eta-TiNi3 (P63/mmc) | RPBE | modulus of elasticity in shear (isotropic): 92.8 GPa | effective isotropic Young modulus Y: 237 GPa | polycrystalline Poisson's ratio ν: 0.277 | C11: 312 GPa | C12: 120 GPa | C13: 99.1 GPa
Rb(H2SeO3)(HSeO3) (P212121) | RPBE | cell volume per atom: 17.7 A^3/atom; vs measured: volume = 13.84 Å³/atom (diffraction)
Ac₂Lu₂Te₅S (Cm, #8), -2.4% biaxial strain in (010), no Poisson relaxation | r²SCAN (remark: without LO-TO splitting) | top zone-centre optical mode: 223 1/cm
Zr₂Pd₈Si (Immm, #71) | r²SCAN | average atomic basin volume of zirconium from Bader analysis: 12.6 Å³ | average atomic basin volume of palladium from Bader analysis: 17.7 Å³ | average atomic basin volume of silicon from Bader analysis: 9.6 Å³
FePtCu₂ (P4mm, #99) | r²SCAN | net magnetic moment μ: 0.83 Bohr magnetons per atom
Au2InSn (Pmmn), (011) surface, ending in Sn over 2 Au | r²SCAN | Sn surface-atom displacement along the outward normal, referenced to the slab center: 0.11 Å
Sr₈AlRh₃O₁₆ (I-42m, #121) | r²SCAN | crystal density: 5.71 g cm⁻³
Mo₂NiRh (Pmmn, #59) | r²SCAN | unscreened plasma frequency: 5.19 eV | rms Fermi velocity ⟨v_F²⟩^(1/2): 4.71 ×10⁵ m/s | figure of merit ρ_0λ: 9.26 ×10⁻¹⁶ Ω m² | lowest plasma frequency ω_p: 4.45 eV | highest plasma frequency ω_p in any direction: 6.04 eV | figure of merit ρλ along the optimal transport axis: 7.30 ×10⁻¹⁶ Ω m²
SrO-terminated SrTiO₃(001) (cubic perovskite type) covered by Au(111) | r2SCAN+rVV10 (remark: this method failed a lab check: a work of adhesion's change between two substrates) | W_sep: 0.77 J m⁻² | work of adhesion (capped at twice the metal surface energy): 0.77 J m⁻² | contact angle θ: 112 deg
a-Hf₀.₅₄Ti₀.₂₄Zr₀.₂₂O₂ | r2SCAN+rVV10 (remark: a learned potential made the glass; this method failed its lab check; its conductivities tend to be low) | AF thermal conductivity at room temperature: 0.902 W/(m K) | thermal diffusivity at room temperature: 0.346 mm²/s
BaSrNi₂As₄ (Amm2, #38) | r²SCAN | interband contribution to ε_2 at 3 eV: 8.6 | interband contribution to ε_2 at 5 eV: 7.4
CaLaIn₂ (Fm-3m, #225) | r²SCAN (remark: metallic, and in good metals electrons carry most of the heat) | Pugh ratio (K/G): 2.01 | longitudinal sound velocity: 3.63 km/s | S-wave velocity V_S: 1.99 km/s | average sound velocity: 2.22 km/s | θ_D: 213 K | lower limit of lattice thermal conductivity: 0.44 W/(m K)
SrCa₃Pt (Cmmm, #65) | r²SCAN | DOS at the Fermi level: 0.68 per eV per atom
AgInTe2 (Pna21) | r2SCAN+rVV10 | 11 component of the elastic stiffness tensor in Voigt notation: 61.9 GPa | 12 component of the elastic stiffness tensor in Voigt notation: 37.5 GPa | 13 component of the elastic stiffness tensor in Voigt notation: 30.4 GPa | 22 component of the elastic stiffness tensor in Voigt notation: 61.1 GPa | 23 component of the elastic stiffness tensor in Voigt notation: 30.9 GPa | 33 component of the elastic stiffness tensor in Voigt notation: 75.6 GPa
Er₅V₂O₁₂ (P-1, #2) | r2SCAN+U | AFM transition temperature T_N with 4f local moments omitted: 33 K | MFA critical temperature neglecting the 4f magnetic moments: 552 K | Curie-Weiss temperature Θ_CW (4f moments not included): 501 K | total magnon bandwidth W_mag: 1130 meV | maximum magnon velocity: 19 km/s | velocity of the slowest spin waves: 6.4 km/s
Fe2AlB2 (Cmmm), dilute Cu solute | r²SCAN (remark: it replaces Al; with a chemical potential of -0.51 eV for the replaced atom) | solution enthalpy referenced to the pure solute element: 0.62 eV
ZrTeSe4 (C2/m), -3% biaxial strain in the (100) plane | HSE06+D3 | theoretical minimum direct band gap: 0.980 eV | directional harmonic mean hole mass ⟨1/m_h*⟩⁻¹: 0.224 m_0 | elastic strain energy: 19.37 meV per atom | ⟨σ_∥⟩ (tension positive): -4.033 GPa
BaMoO₄ (Cmcm, #63) | PBEsol | static dielectric constant κ: 7.5; vs measured: BaMoO4 (I41/a): static permittivity = 9.3 (ceramic, microwave frequency)
KTbS₂ (R-3m, #166), K-on-Tb antisite (KTb), growth conditions giving the lowest defect formation energy | r2SCAN+rVV10 with HSE06 band edges (remark: further charges may be stable) | midgap formation energy: 0.75 eV
CaPdZnSi₂ (I-4m2, #119) | r²SCAN | Ca 3d partial density of states at the Fermi level per eV per Ca atom: 0.23 | Pd 4d partial density of states at the Fermi level per eV per Pd atom: 0.22 | Zn 3d partial density of states at the Fermi level per eV per Zn atom: 0.015 | Si 3p partial density of states at the Fermi level per eV per Si atom: 0.32
Y₂CrO₆ (I-42m, #121) | HSE06 | IR intensity of the strongest mode (HSE06): 2909 km/mol per formula unit | volume-normalised total infrared band strength at the HSE06 level: 69.18 km/mol per Å³ | fraction of the total IR intensity in the strongest line (HSE06): 35 % | highest zone-centre vibrational wavenumber from HSE06, excluding the LO shift: 1003 1/cm
Ta₂RuPtSn₂ (I-42d, #122), Ga at the Sn position (GaSn), growth conditions giving the lowest defect formation energy | r2SCAN with HSE06 band edges | midgap formation energy: 0.67 eV
TiW₂NbO₈(100) (Cmmm, #65), film 10.1 angstroms in thickness | HISS+SOC | theoretical E_gap: 0.00 eV
NaCdInBr₄ (P2₁/m, #11) | r2SCAN+rVV10 | principal component of the electric field gradient at the indium site: -3.11 ×10²¹ V/m² | indium electric field gradient (EFG) asymmetry parameter: 0.85 | magnitude of the In quadrupole coupling constant: 58.1 MHz | frequency of the uppermost In NQR line: 9.10 MHz